scheelite-type BaWO4 by DFT-r2SCAN -> m_h* (Fröhlich model) 4.2 m_e, electron effective mass in the Fröhlich model 2.1 m_e
SrHCl in P4/nmm by DFT-r2SCAN -> average Sr vibrational frequency ω_av 118 cm-1, average H vibrational frequency ω_av 880 cm-1, average Cl vibrational frequency ω_av 149 cm-1
Mo0.75W0.25Te2/MoSeS heterobilayer by r2SCAN+rVV10 with HSE06 band edges (remark: this method failed a lab check: barrier for holes) -> VBO (MoSeS relative to Mo0.75W0.25Te2) -1.198 eV
monoclinic Cs2Zn2SnTe4 in C2/m, no. 12, in the unit cell of Cs2Cd2SnTe4 by r2SCAN+SOC -> theoretical lowest direct bandgap 1.018 eV
triclinic Sr2TlInBr2Cl4 in P1, no. 1 by evGW0@r2SCAN -> theoretical band gap 5.8 eV
tetragonal Ag2ZnP2O7(100) surface in P4_2/mnm, no. 136, outermost layer AgO2, subsurface AgP2O2 by DFT-r2SCAN -> height of occupied surface states above the valence-band maximum (VBM) 0.64 eV, scalar surface stress ½ Tr f (positive if tensile) -0.5 N/m
Cu2Au2Ag in C2/c, +1.5% biaxial strain in the (001) plane by DFT-PBEsol -> softest optical mode frequency at q = 0 (negative if unstable) 38.24 cm-1
monoclinic CsAcMnTe3 in P2_1/m, no. 11 by r2SCAN+rVV10 -> average QTAIM atomic volume of Cs 40.3 Å3, average QTAIM atomic volume of Mn 16.7 Å3, average QTAIM atomic volume of Ac 27.4 Å3, average QTAIM atomic volume of Te 52.6 Å3
tetragonal Nb10NiSi5 in I422, no. 97 by DFT-r2SCAN -> mean energy for a set of vacant lattice sites 2.80 eV
CuCr2Te4 in Fd-3m by r2SCAN+rVV10 -> magnitude of the spin contribution to the chromium magnetic moment in the presence of SOC 3.08 Bohr magnetons, net μ_spin (SOC) 5.56 μB per formula unit
tetragonal TbNi2Si2 in I4/mmm, no. 139 by DFT-r2SCAN -> elastic stiffness C11 255 GPa, elastic stiffness C12 75.1 GPa, elastic stiffness C13 106 GPa, elastic stiffness C33 238 GPa, elastic stiffness C44 92.2 GPa, elastic stiffness C66 61.2 GPa
tetragonal PbS2 in I4/mcm, no. 140 by DFT-r2SCAN -> electron eff. mass (ab plane) 0.19 m_e, electron effective mass along c 0.21 m_e
tetragonal HfZr2TiCu2 in P4mm, no. 99 by DFT-r2SCAN -> N(E_F) 0.54 per eV per atom
monoclinic YAuO3 in P2_1/m, no. 11, calculated at 600 K by DFT-r2SCAN -> size of cubic forces relative to harmonic forces in per cent for classical thermal motion 21, percent 4-phonon contribution to τ⁻¹ of heat-carrying phonons 8, coherences' conductivity κ_C as a percentage of total lattice thermal conductivity 5
β-YF3 by DFT-r2SCAN -> frequency of the most intense Raman mode 195 cm-1, % of total integrated Raman intensity in the dominant peak 15, absolute Raman efficiency of the dominant peak 8.6 ×10⁻⁹ per cm per sr, sum of the scattering efficiencies of all Raman lines 57 ×10⁻⁹ per cm per sr, average electronic dielectric constant 2.57 [experiment: electronic permittivity 2.397 (along b, 295 K, polarized infrared reflectance)]
ZrCrAs2 in P-3m1 by DFT-r2SCAN -> worst-axis resistivity scaling figure of merit ρ_0 × λ 57.4 ×10⁻¹⁶ Ω m²
orthorhombic K2LiVO4 in Cmc2_1, no. 36 by DFT-r2SCAN -> electron effective mass along c 5.7 m_e, electron effective mass m_e* along the a direction 15 m_e, electron effective mass along [010] 36 m_e
orthorhombic InGa2AlAs4 in Pmm2, no. 25, (001) in-plane biaxial strain of +0.8% by DFT-r2SCAN (remark: without LO-TO splitting) -> maximum zone-center phonon frequency (no LO-TO splitting) 367 cm-1
Pb/In2AsP(110) interface by r2SCAN with HSE06 band edges (remark: this method failed a lab check: a barrier's change between two contacts on one III–V crystal; this method failed a lab check: a barrier's change between two nitrides or other such compounds on Si or Ge) -> hole Schottky barrier 0.62 eV
rhombohedral CrHf3Se6 in R-3, no. 148 by DFT-r2SCAN -> theoretical band gap 0.0 eV
orthorhombic Sr2AgO3 in Immm, no. 71 by DFT-r2SCAN -> unscreened free-electron (Drude) plasma energy 2.72 eV, minimum unscreened plasma energy over polarizations 0.15 eV, lowest plasmon excitation energy 2.19 eV, interband absorption edge 2.97 eV, optical transparency window width ΔE above the plasmon 0.78 eV, solar-weighted absorptance of an optically thick sample 67 %
rutile SnO2 in P4_2/mnm, no. 136, vacancy–F complex (V_O–F_O) by DFT-HSE06 -> pair binding energy for (F_O–V_O)^{•••} formed from F_O^{•} + V_O^{••} (> 0 is attractive) -0.55 eV, pair binding energy for (F_O–V_O)^{•} formed from F_O^{•} + V_O^{×} (> 0 is attractive) 0.36 eV
rhombohedral Pb3I4Br2 in R-3m, no. 166 by r2SCAN+rVV10 -> energy spacing of the two uppermost valence bands 0.25 eV
rhombohedral CsOsF6 in R-3m, no. 166 by DFT-r2SCAN -> splitting between the lowest CB and the next like-spin CB 0.01 eV, ΔE to next VB (same spin) 0.00 eV